crystal	space group	case	functional	remark	calculated Eg [eV]	observed
Co2 Ge1 Si1 Sr1	I4mm	-	DFT-HSE06	-	0.00	-
Ba2CrSbO6	Fm-3m	-	DFT-HSE06	-	2.73	-
MgAgAs-type ErPdSb	-	-	DFT-r2SCAN	4f levels left out	0.27	band gap 0.28 eV (polycrystal, Arrhenius slope of high-temperature resistivity)
phenanthrene (C14H10)	-	-	rVV10	-	2.69	-
monoclinic Ag2CO3	-	-	DFT-HSE06	-	2.07	band gap 2.5 eV (monoclinic)
Au1 Sb1 Se2	R-3m	-	DFT-HSE06	-	0.59	-
Cs2GeO3	P21/c	-	DFT-HSE06	-	4.78	-
C40 TaSi2	-	uniaxial [11-20] strain of -1%	AM05	-	0.00	unstrained TaSi2 (P6222): band gap 0 eV (a metal, no gap)